triclinic Ag(C6H6N4)(PF6) (P-1) / HSE06 / calculated direct band gap 4.79 eV / bandgap calculated with spin–orbit coupling (SOC) 4.58 eV
monoclinic ZnK2I4 (P21) / r²SCAN+rVV10 / calculated direct band gap 3.74 eV / bandgap calculated with spin–orbit coupling (SOC) 3.47 eV
triclinic PdLi2NaCl6 (P1) / r²SCAN / calculated direct band gap 0.81 eV
Ba3Sr3As2P4 (P-62m) / HSE06 / calculated direct band gap 1.38 eV / bandgap calculated with spin–orbit coupling (SOC) 1.10 eV
orthorhombic NiMg4O5 (Ama2) / r²SCAN+U / calculated direct band gap 3.77 eV
C14H14N2O3 (P-1) / HSE06 / calculated direct band gap 3.25 eV / bandgap calculated with spin–orbit coupling (SOC) 3.21 eV
monoclinic Fe2K4Fr2O5 (C2/m) / r²SCAN+U / calculated direct band gap 2.39 eV / bandgap calculated with spin–orbit coupling (SOC) 2.31 eV
demicheleite-(Cl) (BiSCl) / r²SCAN / calculated direct band gap 2.36 eV; vs expt.: band gap = 1.9 eV (powder)
tetragonal U4BaO10 (I4/mmm) / HSE06 / calculated direct band gap 0.24 eV
cubic Cs2WO6Te (P213) / HSE06 / calculated direct band gap 4.96 eV / bandgap calculated with spin–orbit coupling (SOC) 4.64 eV / crystallographic density D_x 5.88 g/cm3 / energy above the lowest-energy combination of other phases 90 meV/atom
Na2PdS2 (Cmc21) / r²SCAN / calculated direct band gap 1.67 eV
hexagonal Mo3WSe8 (P-6m2) / HSE06 / calculated direct band gap 1.69 eV / bandgap calculated with spin–orbit coupling (SOC) 1.27 eV / calculated direct gap E_g,dir with spin-orbit coupling included 1.37 eV
rhombohedral Pb3CaBr8 (R-3m) / HSE06 / calculated direct band gap 3.80 eV / bandgap calculated with spin–orbit coupling (SOC) 3.19 eV / calculated direct gap E_g,dir with spin-orbit coupling included 3.26 eV
Tl2UNpS6 (P21/c) / r²SCAN+rVV10 / calculated direct band gap 0.55 eV / bandgap calculated with spin–orbit coupling (SOC) 0.32 eV
orthorhombic KSCN / HSE06 / calculated direct band gap 5.34 eV
SmYbSe3 (Cmcm) / HSE06 (remark: 4f levels left out) / calculated direct band gap 1.12 eV